Calculated properties

## potassium hexafluorouranate(IV) [P-62m]
r²SCAN+U results
1D u_rms(K) at 298 K: 0.121 Å
1D u_rms(U) at 298 K: 0.078 Å
1D u_rms(F) at 298 K: 0.112 Å

## Sc2TeO6 [P42/mnm], Sc on Te's site
DD-RSH-CAM results
transition level ε(3-/2-) measured from the VBM: 2.62 eV
transition level ε(3-/2-) measured down from the CBM: 3.34 eV

## RaAgF4 [I4/mcm]
r2SCAN meta-GGA results
ab-plane effective electron mass: 15 mₑ

## Tl2PdF6 [P-3m1]
r2SCAN meta-GGA results
energy above the convex hull: 15 meV atom⁻¹
energy of cohesion: 3.32 eV atom⁻¹
theoretical density: 7.30 g/cm3
ΔHf (incl. SOC): -1.770 eV atom⁻¹

## AgP2O6 [Cmcm]
r2SCAN meta-GGA results
energy above the convex hull: 0.0 meV atom⁻¹
energy of cohesion: 4.77 eV atom⁻¹
theoretical density: 3.89 g/cm3

## γ-gallium selenide [R3m], substitutional Te on the Se site (site 2 of 2), 1-in-14 replacement
RS-DDH results
theoretical widest gap in the density of states around EF: 1.749 eV
theoretical HOMO-LUMO energy gap ΔEHL: 1.749 eV
lab value: undoped GaSe (R3m): band gap 2.0 eV

## grumiplucite (Bi2HgS4) [C2/m]
r²SCAN+rVV10 results
root-mean-square displacement of bismuth atoms along a at 298 K: 0.122 Å
RMS atomic displacement (Bi, b axis, 298 K): 0.112 Å
root mean square atomic displacement (Bi, ∥ c, 298 K): 0.116 Å
root-mean-square displacement of mercury atoms along a at 298 K: 0.134 Å
RMS atomic displacement (Hg, b axis, 298 K): 0.146 Å
root mean square atomic displacement (Hg, ∥ c, 298 K): 0.131 Å

## Sc8CP3Te3 [R-3m]
r2SCAN meta-GGA results
N(EF) including spin-orbit coupling: 0.78 per eV per atom